Calculated properties

At the HSE06 level, a Li_Ga center in melt-quenched amorphous Ga2O3 (mean over sites) (remark: this method missed its lab check; a learned potential made the glass) shows a vertical level above valence band (charge -1 to -2) of 3.26 eV and a vertical level below conduction band (charge -1 to -2) of 0.49 eV. At the LDA level, Sc2GaC (R3m) shows a volume of 16.2 Å³ per atom. According to r2SCAN, Mg16IrAl12 (Cm) has a resistivity times mean free path along worst axis of 25.4 ×10⁻¹⁶ Ω m². According to HSE06, Cs2KTlF6 (Fm-3m) has a calculated least direct gap of 6.07 eV, a calculated band gap with spin-orbit coupling of 5.83 eV and a calculated least direct gap with spin-orbit coupling of 6.05 eV. At the r²SCAN+rVV10 with HSE06 band edges level, a N_Te center in K2Te (Fm-3m) (in the growth that favours it most) shows a formation energy with Fermi level in mid gap of 3.11 eV. According to PBEsol, a P_Se center (site 4 of 4) in a sheet of Zr3TaSe8 (4.17% P) has a density of states within about 0.4 eV of the Fermi level of 0.285 states/eV per atom. At the r2SCAN level, Sc5Fe (C2/m) shows a net moment of 0.00 μB per atom. At the r2SCAN level, Mg2Ni3Si (P6_3/mmc) shows a permittivity at 633 nm (ε1) of -8.7 and a permittivity at 633 nm (ε2) of 16. According to SG4, Tl2FBr (R-3m) has a static permittivity of 37.0. According to r2SCAN, Ni14SiP (P4/mmm) has a states at the Fermi level per eV per atom of its element (Ni 3d) of 1.34, a states at the Fermi level per eV per atom of its element (Si 3p) of 0.21 and a states at the Fermi level per eV per atom of its element (P 3p) of 0.27. At the r²SCAN shifted to the HSE06 gap with spin–orbit coupling level, KBi4F13 (I-4) shows a refractive index at long wavelengths of 1.78, an electronic permittivity of 3.18, a refractive index at 589 nm of 1.81, a birefringence at long wavelengths of 0.004, a birefringence at 589 nm of 0.005 and a Abbe number of 37. According to r²SCAN+U, CsV3F9 (P6/mmm) has an interband ε2 (0.5 eV) of 0.26, an interband ε2 (0.75 eV) of 0.01, an interband ε2 (1 eV) of 0.62, an interband ε2 (1.25 eV) of 0.81, an interband ε2 (1.5 eV) of 0.18 and an interband ε2 (2 eV) of 0.00. At the r2SCAN level, TlCu6O8I (Fm-3m) shows a states at Fermi level with spin-orbit coupling of 0.25 per eV per atom. At the r²SCAN+U level, LiMnAlF6 (P-31c) shows an electron density of states mass of 0.61 m_e, an effective density of conduction states at 300 K of 1.2e+19 per cm³, a distance to the next conduction band of its spin of 0.51 eV and a distance to the next valence band of its spin of 0.00 eV. At the PET-OMAD-S (machine-learned potential) level, Ti3MoSi2 (Cmmm) (remark: without LO-TO splitting) shows a top optical phonon of 380 cm⁻¹. At the PET-OMat-S (machine-learned potential) level, PbSiO3 (Pm-3m) (-4.5% biaxial strain in the (001) plane) shows a volume of 10.2 Å³ per atom. As measured, unstrained PbSiO3 (P2/c) has a volume of 14.93 Å³/atom (diffraction). At the PBEsol level, Fe3CoPd2 (P2/m) shows a net moment of 1.77 μB per atom. At the r2SCAN level, NbNiB2 (Pnma) shows an interband ε2 (3 eV) of 14 and an interband ε2 (5 eV) of 11. At the r²SCAN+rVV10 level, CaIn2SnTe4 (P2/m) shows an interband ε2 (3 eV) of 13 and an interband ε2 (5 eV) of 8.3. According to r2SCAN, the (0001) facet of Dy2O2(CN2) (P-3m1) (O termination above Dy, from the bulk band edges) (remark: 4f levels left out) has a surface ionization energy of 6.24 eV. According to r2SCAN, La2EuSi2 (P4/mbm) has a states at the Fermi level per eV per atom of its element (La 5d) of 0.80, a states at the Fermi level per eV per atom of its element (La 4f) of 0.060, a states at the Fermi level per eV per atom of its element (Eu 5d) of 0.63, a states at the Fermi level per eV per atom of its element (Eu 4f) of 0.46 and a states at the Fermi level per eV per atom of its element (Si 3p) of 0.17. According to r2SCAN, Pu(SeO3)2 (P2_1/c) has an elastic constant (C44) of 34.5 GPa, an elastic constant (C55) of 22.3 GPa, an elastic constant (C66) of 29.9 GPa, an elastic constant (C15) of 7.5 GPa, an elastic constant (C25) of 10.6 GPa and an elastic constant (C35) of 4.1 GPa. At the r²SCAN+U level, tetragonal spinel CoMn2O4 shows a shear modulus of 59.8 GPa, a Young's modulus of 159 GPa, a Poisson ratio of 0.33, a density of 5.07 g/cm³, a hydrostatic bulk modulus of 152 GPa and a universal anisotropy index of 0.77. According to r²SCAN with HSE06 band edges, a Sm_La center in LaAlO3 (Cmcm) (site 8e at 0.33 0 0) (remark: 4f levels left out) has a transition level above valence band (+1/0) of 0.89 eV and a transition level below conduction band (+1/0) of 5.19 eV. At the PBEsol level, a neutral V_Al center in CuAl2Se4 (P-42m) (28-atom cell) (remark: doubtful: the average over energy may be far from the value at the Fermi level itself, and can even change the other way) shows a density of states within about 0.4 eV of the Fermi level of 0.411 states/eV per atom. According to r2SCAN, VCrB3 (Cmcm) has a field gradient Vzz (V) of 1.58 ×10²¹ V/m², a field gradient's asymmetry (V) of 0.21, a quadrupole coupling size (V) of 1.98 MHz, a highest NQR line (V) of 0.423 MHz, a field gradient Vzz (Cr) of -1.87 ×10²¹ V/m² and a field gradient's asymmetry (Cr) of 0.60. According to HSEsol, Li3Ga (Fm-3m) (at 3 GPa) has a lowest optical phonon at the zone centre (negative if imaginary) of 239.9 cm⁻¹. At the r²SCAN with spin–orbit coupling level, WCrMnAl (F-43m) shows a spin magnetisation of 0.45 T. According to r2SCAN, La12MgIn3 (P4/mmm) has a field gradient Vzz (Mg) of 0.08 ×10²¹ V/m², a field gradient's asymmetry (Mg) of 0.00, a quadrupole coupling size (Mg) of 0.370 MHz and a highest NQR line (Mg) of 0.111 MHz. At the PBEsol level, Li2SnPbBr6 (Pm) shows a bulk modulus of 10 GPa. According to r2SCAN, Cu2MgSiSe3S (Cm) has an energy above hull of 20 meV/atom, a cohesive energy of 3.78 eV/atom and a density of 4.43 g/cm³. At the r²SCAN+rVV10 level, Cs2SnS3 (C2/m) shows a rms displacement along one axis at 0 K (Cs) of 0.053 Å, a rms displacement along one axis at 0 K (Sn) of 0.043 Å and a rms displacement along one axis at 0 K (S) of 0.066 Å.